First-principles data

HSE predicts that ordered Hf2In0.5Al0.5 (space group P-6m2, No. 187) has a volume per atom of 20.9 A^3/atom.

r2SCAN+rVV10 predicts that Cs5CuGaSb3 (space group R3m, No. 160) has a volume per atom of 47.7 A^3/atom.

r2SCAN+rVV10 predicts that SrLaPt (space group Pmmn, No. 59) has a volume per atom of 36.6 A^3/atom.

GGA-PBEsol gives BaSr2NiO4 (space group C2/c, No. 15) a volume per atom of 16.0 A^3/atom.

BEEF-vdW gives AgHg2InSe2S2 (space group Fmm2) a volume per atom of 28.8 A^3/atom.

SOGGA predicts that Ga4NP2As (space group Cm, No. 8) has a volume per atom of 18.0 A^3/atom.

r²SCAN gives Ni3In2Se2 (space group R-3m) (at 8 GPa) a volume per atom of 15.8 A^3/atom.

r²SCAN gives In2Si2S3O3 (space group P1, No. 1) (ε_[001] = +2%, uniaxial) a volume per atom of 17.4 A^3/atom.

r²SCAN predicts that NdTeF (space group P4/nmm) has a volume per atom of 22.4 A^3/atom.

r²SCAN gives MgBi2HfO6 (space group R3, No. 146) a volume per atom of 13.6 A^3/atom.

HSE predicts that HfSn2PtS8 (space group C2/m) (+3% biaxial strain in the (100) plane) has a volume per atom of 23.5 A^3/atom.

HSE predicts that Nb2RhNiCu2Al2 (space group P-4m2) has a volume per atom of 14.0 A^3/atom.

Experiment gives SiSe2 (Ibam) a volume of 28.25 Å³/atom (diffraction). rev-vdW-DF2 predicts that SiSe2 (silicon(IV) selenide) (space group C222, No. 21) has a volume per atom of 25.0 A^3/atom.

r²SCAN predicts that Nb6MnAs2 (space group P-62m, No. 189) has a volume per atom of 16.6 A^3/atom.

r²SCAN predicts that Ru2NiSi (space group P4/mmm) has a volume per atom of 12.1 A^3/atom.

GGA-PBEsol gives Zr5Ge2As2 (space group Cmce, No. 64) a volume per atom of 19.0 A^3/atom.

r2SCAN+rVV10 gives Ta3Bi5 (space group P-3m1, No. 164) a volume per atom of 28.8 A^3/atom.

PET-OMat-S (machine-learned potential) predicts that CeNi2P2 (space group I4/mmm, No. 139) (+1.6% biaxial strain parallel to (100)) has a volume per atom of 14.9 A^3/atom.

rVV10 gives CaThIBr5 (space group P1, No. 1) a volume per atom of 36.9 A^3/atom.

r²SCAN predicts that Zr2TiNi2Pd2As4 (space group Pm, No. 6) has a volume per atom of 16.6 A^3/atom.

r2SCAN+D3(BJ) gives SnSiS2Se2 (space group C2/m) a volume per atom of 22.7 A^3/atom.

r²SCAN predicts that Co3PtCu (space group R3m, No. 160) (external pressure of 7.5 GPa) has a volume per atom of 11.8 A^3/atom.

MACE-MPA-0+D3(BJ) (machine-learned potential) gives Al3Ga2NP4 (space group P1, No. 1) a volume per atom of 17.8 A^3/atom.

GGA-PBEsol gives HfTiFe2Ir2Ga2 (space group P-4m2) a volume per atom of 13.8 A^3/atom.

HSE gives Ti4In3 (space group P6/mmm, No. 191) a volume per atom of 18.9 A^3/atom.

r²SCAN predicts that ScHfSb (space group I4/mmm, No. 139) has a volume per atom of 22.7 A^3/atom.

r²SCAN predicts that Cu2GeSe4 (space group I-42m, No. 121) has a volume per atom of 22.6 A^3/atom.

PET-MAD-S 1.6+D3(BJ) (machine-learned potential) gives AuCN (gold monocyanide) (space group P6mm, No. 183) (remark: doubtful: it relaxed to a cell whose proportions differ from the given one's by over 8%) a volume per atom of 15.9 A^3/atom.

r²SCAN predicts that Rb3Cd2SbO6 (space group C2/m, No. 12) has a volume per atom of 15.7 A^3/atom.

r²SCAN gives Sc3Zn5 (space group I4/mmm) a volume per atom of 17.0 A^3/atom.

GGA-PBEsol gives HfMnRhCo (space group F-43m, No. 216) a volume per atom of 14.2 A^3/atom.

GGA-PBEsol predicts that ZrTiTa2N4 (space group Pmm2, No. 25) has a volume per atom of 10.5 A^3/atom.